According to GGA-PBEsol, BaMg$_{2}$Sb$_{2}$ in P-3m1, no. 164 has an entropy S at T = 298.15 K of 195.10 J/(mol K).

Measurements on TiB (Pnma) find a linear thermal expansion coefficient of 8.6 10⁻⁶/K and a standard entropy of 30 J/(mol K) (298 K). According to PET-OMAD-S (machine-learned potential), TiB (titanium monoboride) in Pnma, no. 62 has a frequency of the lowest Γ-point optical mode (negative values denote imaginary frequencies) of 253.5 cm^-1, a mean coefficient of linear thermal expansion at T = 300 K of 6.497 ×10⁻⁶ K⁻¹, a Grüneisen coefficient at a temperature of 300 K of 1.272, an isobaric heat capacity at 300 K of 35.96 J/(mol K) and an entropy S at T = 298.15 K of 28.08 J/(mol K).

According to PET-OMAD-S (machine-learned potential), Mg$_{2}$NiAgSb$_{2}$ in P-4m2, no. 115 has a mean coefficient of linear thermal expansion at T = 300 K of 16.02 ×10⁻⁶ K⁻¹, a Grüneisen coefficient at a temperature of 300 K of 1.776, an isobaric heat capacity at 300 K of 145.50 J/(mol K) and an entropy S at T = 298.15 K of 207.90 J/(mol K).

At the GGA-PBEsol level, ordered ZnTe$_{0.75}$S$_{0.25}$ in P-43m, no. 215 shows a mean coefficient of linear thermal expansion at T = 300 K of 8.200 ×10⁻⁶ K⁻¹, a Grüneisen coefficient at a temperature of 300 K of 0.890, an isobaric heat capacity at 300 K of 47.82 J/(mol K) and an entropy S at T = 298.15 K of 76.64 J/(mol K).

According to PET-OMAD-S (machine-learned potential), SrMg$_{2}$Sb$_{2}$ in C2/m, no. 12 has a mean coefficient of linear thermal expansion at T = 300 K of 16.60 ×10⁻⁶ K⁻¹, a Grüneisen coefficient at a temperature of 300 K of 1.427, an isobaric heat capacity at 300 K of 121.55 J/(mol K) and an entropy S at T = 298.15 K of 190.60 J/(mol K).

According to PET-OMAD, quasi-harmonic to first order, at constant pressure (on a structure that the potential relaxed and DFT didn't), NaCdBi in F-43m, no. 216 has a heat capacity at constant pressure at 300 K by a learned potential of 75.9 J/(mol K).

Measurements on BaS (Fm-3m) find a linear thermal expansion coefficient of 12 10⁻⁶/K (cubic, 298 to 1273 K), a heat capacity of 49.38 J/(mol K) (295 K, low-temperature calorimetry) and a standard entropy of 78 J/(mol K) (298 K). According to LDA, rock-salt barium monosulfide (BaS) in Fm-3m, no. 225 has a mean coefficient of linear thermal expansion at T = 300 K of 11.60 ×10⁻⁶ K⁻¹, a Grüneisen coefficient at a temperature of 300 K of 1.376, an isobaric heat capacity at 300 K of 48.64 J/(mol K) and an entropy S at T = 298.15 K of 77.32 J/(mol K).

At the a learned potential, harmonic, at constant volume, on a structure that the potential relaxed and DFT didn't level, Zr$_{2}$As$_{3}$Se in P4mm, no. 99 shows a harmonic heat capacity at 298 K by a learned potential of 141.0 J/(mol K).

At the PET-OMat, quasi-harmonic to first order, at constant pressure (on a structure that the potential relaxed and DFT didn't) level, Be$_{2}$V$_{3}$F$_{13}$ in R-3m, no. 166 shows a heat capacity at constant pressure at 300 K by a learned potential of 351 J/(mol K).

At the a learned potential, harmonic, on a structure that the potential relaxed and DFT didn't level, TlGe2SbSe6 in P1 (element: Tl) shows an upper-to-lower edge frequency ratio of the lowest phonon band gap (machine-learning potential, 1 if no gap) of 1.3, an E$_{ZP}$ (ML potential) of 25.6 meV/atom, a vibrational entropy at 298 K by a learned potential of 428 J/(mol K) and a Tl phonon band center (MLIP) of 34 cm^-1.

At the PBEsol, quasi-harmonic to first order, at constant pressure, with the electrons' part, if any level, rock-salt LaAs in Fm-3m shows an isobaric heat capacity C$_{p}$ at 300 K (PBEsol) of 49.2 J/(mol K).

At the PET-OMat, quasi-harmonic to first order, at constant pressure (on a structure that the potential relaxed and DFT didn't) level, MnSnO$_{4}$ in P2/c, no. 13 shows a heat capacity at constant pressure at 300 K by a learned potential of 112.8 J/(mol K).

At the PBEsol, quasi-harmonic to first order, at constant pressure, with the electrons' part, if any level, La$_{2}$Yb$_{2}$Sb$_{3}$ in I-4, no. 82 shows an isobaric heat capacity C$_{p}$ at 300 K (PBEsol) of 179.2 J/(mol K).

At the r2SCAN+rVV10, harmonic level, Cs2AgYCl6 in Fm-3m shows an upper bound over lower bound of the lowest forbidden phonon frequency range (DFT-r2SCAN, 1 if there is none) of 1.51, a r2SCAN ZPE of 21.3 meV/atom, a harmonic vibrational entropy at 298 K from r2SCAN of 462 J/(mol K), a constant-volume heat capacity at 298 K (r2SCAN, harmonic approximation) of 240 J/(mol K) and a r2SCAN octahedral tilt mode frequency (negative if imaginary) of 21 cm^-1.

At the PET-MAD, harmonic, at constant volume, on a structure that the potential relaxed and DFT didn't level, RuIrInSn3 in R3m shows a harmonic heat capacity at 298 K by a learned potential of 145.2 J/(mol K).

According to LDA, Li3Sb in Fm-3m has a frequency of the lowest Γ-point optical mode (negative values denote imaginary frequencies) of 182.9 cm^-1, a mean coefficient of linear thermal expansion at T = 300 K of 30.69 ×10⁻⁶ K⁻¹, a Grüneisen coefficient at a temperature of 300 K of 1.546, an isobaric heat capacity at 300 K of 90.80 J/(mol K) and an entropy S at T = 298.15 K of 105.68 J/(mol K).

At the harmonic phonons (r2SCAN+rVV10, with PBEsol+U's Born charges) level, TlCoMn3O8 in R-3m shows an upper bound over lower bound of the lowest forbidden phonon frequency range (DFT-r2SCAN, 1 if there is none) of 1.03, a r2SCAN ZPE of 75.9 meV/atom, a harmonic vibrational entropy at 298 K from r2SCAN of 231 J/(mol K) and a constant-volume heat capacity at 298 K (r2SCAN, harmonic approximation) of 230 J/(mol K).

At the GGA-PBEsol level, Li$_{2}$RhGa in F-43m, no. 216 shows a frequency of the lowest Γ-point optical mode (negative values denote imaginary frequencies) of 183.9 cm^-1, a mean coefficient of linear thermal expansion at T = 300 K of 14.38 ×10⁻⁶ K⁻¹, a Grüneisen coefficient at a temperature of 300 K of 1.420, an isobaric heat capacity at 300 K of 88.28 J/(mol K) and an entropy S at T = 298.15 K of 103.52 J/(mol K).

According to r2SCAN+rVV10, harmonic, K2HfS3 in P63/mcm has an upper bound over lower bound of the lowest forbidden phonon frequency range (DFT-r2SCAN, 1 if there is none) of 1, a r2SCAN ZPE of 32.0 meV/atom, a harmonic vibrational entropy at 298 K from r2SCAN of 203.4 J/(mol K) and a constant-volume heat capacity at 298 K (r2SCAN, harmonic approximation) of 139.8 J/(mol K).

According to PBEsol, harmonic, RbCdSb in P-6m2, no. 187 (element: Rb) has a ratio of upper to lower edge frequency of the lowest phonon band gap (PBEsol, 1 if no gap) of 1, a PBEsol zero-point energy of 15.3 meV/atom, a vibrational contribution to the entropy at T = 298 K from DFT-PBEsol of 156.0 J/(mol K), a PBEsol rubidium phonon band center of 60 cm^-1, a Rb-sublattice mean force constant with the PBEsol functional of 19 N/m and a PBEsol rms displacement of Rb along one axis at 0 K of 0.0592 Å.

According to GGA-PBEsol, Bi$_{2}$O$_{2}$S (bismuth oxysulphide) in P-3m1, no. 164 has a frequency of the lowest Γ-point optical mode (negative values denote imaginary frequencies) of 70.59 cm^-1, a mean coefficient of linear thermal expansion at T = 300 K of 16.51 ×10⁻⁶ K⁻¹, an α$_{⊥c}$(300 K) of 16.95 ×10⁻⁶ K⁻¹, an α$_{c}$ at 300 K of 15.63 ×10⁻⁶ K⁻¹, a Grüneisen coefficient at a temperature of 300 K of 2.546 and an isobaric heat capacity at 300 K of 118.05 J/(mol K).

At the r2SCAN, harmonic level, CsBaBi in Pnma, no. 62 (element: Ba) shows an upper bound over lower bound of the lowest forbidden phonon frequency range (DFT-r2SCAN, 1 if there is none) of 1, a r2SCAN ZPE of 10.7 meV/atom, a harmonic vibrational entropy at 298 K from r2SCAN of 178.2 J/(mol K), an average vibrational frequency of Ba (r2SCAN) of 73 cm^-1, a r²SCAN average force constant of barium of 48 N/m and a one-dimensional root-mean-square displacement of barium at 0 K from r2SCAN of 0.0455 Å.

According to PBEsol, harmonic, CsMg4P3 in P4/mmm (element: Cs) has a ratio of upper to lower edge frequency of the lowest phonon band gap (PBEsol, 1 if no gap) of 1, a PBEsol zero-point energy of 39.1 meV/atom, a vibrational contribution to the entropy at T = 298 K from DFT-PBEsol of 242.4 J/(mol K), a PBEsol cesium phonon band center of 45 cm^-1, a Cs-sublattice mean force constant with the PBEsol functional of 17 N/m and a PBEsol rms displacement of Cs along one axis at 0 K of 0.0548 Å.

According to PET-OMAD-S (machine-learned potential), LuCo$_{3}$B$_{2}$ in P6/mmm, no. 191 has a mean coefficient of linear thermal expansion at T = 300 K of 9.723 ×10⁻⁶ K⁻¹, a Grüneisen coefficient at a temperature of 300 K of 1.888, an isobaric heat capacity at 300 K of 126.66 J/(mol K) and an entropy S at T = 298.15 K of 145.08 J/(mol K).